r2SCAN+rVV10 predicts that Pb4Bi2Te [R-3m] has a mean atomic volume of 34.2 Å³ per atom.

In the lab, InN (P63mc) shows a volume of 15.39 Å³/atom (diffraction). LDA predicts that tetragonal indium mononitride [P4$_2$/mnm] has a mean atomic volume of 15.7 Å³ per atom.

PET-OMat-S (machine-learned potential) gives monoclinic NiP$_2$PdZr$_4$ [Pm] a mean atomic volume of 17.5 Å³ per atom.

In the lab, Rb0.5Li0.5Br (Cmcm) shows a volume of 31.56 Å³/atom (diffraction). r2SCAN predicts that orthorhombic ordered Rb$_{0.5}$Li$_{0.5}$Br [Immm] has a mean atomic volume of 31.5 Å³ per atom.